{"compound": "Ba₂Pr₃Cu₄", "space_group": "Immm, No. 71", "method": "r2SCAN+rVV10", "bulk modulus [GPa]": 25}
{"compound": "CrCo₄", "space_group": "I4/m, No. 87", "method": "MEAM (force field)", "bulk modulus [GPa]": 193}
{"compound": "MgTi₄N₄", "space_group": "I4/m, No. 87", "method": "r²SCAN", "bulk modulus [GPa]": 215}
{"compound": "Mg₂Cr₂O₇", "space_group": "P1̄, No. 2", "method": "r2SCAN+U", "bulk modulus [GPa]": 92}
{"compound": "AgTeO₄", "space_group": "Cccm, No. 66", "method": "r²SCAN", "bulk modulus [GPa]": 84}
{"compound": "FeCo₂Rh", "space_group": "I4̄m2, No. 119", "method": "SevenNet-l3i5 (machine-learned potential)", "bulk modulus [GPa]": 172}
{"compound": "TiP4O12", "space_group": "C2/c", "method": "r²SCAN", "bulk modulus [GPa]": 29}
{"compound": "In₃Ga₃N₂P₂As₂", "space_group": "P1, No. 1", "method": "PET-MAD-S 1.6 (machine-learned potential)", "bulk modulus [GPa]": 83}
{"compound": "Zr₃Mn₂Ni", "space_group": "P4/mmm, No. 123", "method": "r²SCAN", "bulk modulus [GPa]": 98}
{"compound": "GeSe", "space_group": "R3̄m, No. 166", "method": "r2SCAN+rVV10", "bulk modulus [GPa]": 33, "lab value": "GeSe (Pnma): bulk modulus = 37.9 GPa"}
{"compound": "DyFe₂SiC", "space_group": "Cmcm, No. 63", "method": "r²SCAN", "bulk modulus [GPa]": 145}
{"compound": "CaLaRh2Ga4", "space_group": "Amm2", "method": "r²SCAN", "bulk modulus [GPa]": 75}